First-principles data

When InBiO4 (Cmmm) is calculated with r2SCAN, the distance from O to its farthest first-shell neighbor is 2.181 Å.
We ran HSE06 on Sb on Te's site in Na4MgTeO6 (C2) (remark: further charges may be stable) and found that its charge-state transition level (+1/0) referenced to the VBM is 0.80 eV, its donor ionization energy (+1/0) is 3.80 eV, its acceptor ionization energy (0/-1) is 1.34 eV and its charge-state transition level (0/-1) under the CBM is 3.26 eV.
When Na2RaSiS4 (I-42m) is calculated with PBEsol, the minimum optical phonon frequency ω_min at the Γ point (imaginary modes negative) is 73.88 cm-1, the mean clamped-ion dielectric constant is 4.365, the zero-frequency electronic refractive index (directional average) is 2.089 and the birefringence Δn (ne − no) is 0.054.
Experiment gives Cu2ZnSnS4 (ordered kesterite, I-4) a bulk modulus of 74 GPa (300 K, high-pressure powder XRD). When Cu2ZnSnS4 (P-42c) is calculated with r2SCAN, the bulk modulus is 77 GPa.